Simulation summary

Task: estimate the the RPA on formation and cohesion (on r2SCAN's orbitals) result for V2AlC MAX phase (P63/mmc).
Answer: RPA-calculated E_form -0.54 eV atom⁻¹
When it is measured, the formation enthalpy is -188 kJ/mol, or -0.488 eV per atom (at 298 K, from a reaction's equilibrium temperature).

Task: estimate the the RPA on formation and cohesion (on r2SCAN's orbitals) result for Fe3Co (P4/mmm, tetragonal) (remark: from ferromagnetic hcp Co).
Answer: RPA-calculated E_form -0.02 eV atom⁻¹

Task: estimate the the RPA on formation and cohesion (on r2SCAN's orbitals) result for Zr3Nb2Sn2Si (Cmcm, orthorhombic) (remark: from hcp Zr and white Sn).
Answer: RPA-calculated E_form -0.65 eV atom⁻¹

Task: estimate the the RPA on formation and cohesion (on r2SCAN's orbitals) result for YMnAl (Imma, orthorhombic) (remark: from α-Mn).
Answer: RPA-calculated E_form -0.375 eV atom⁻¹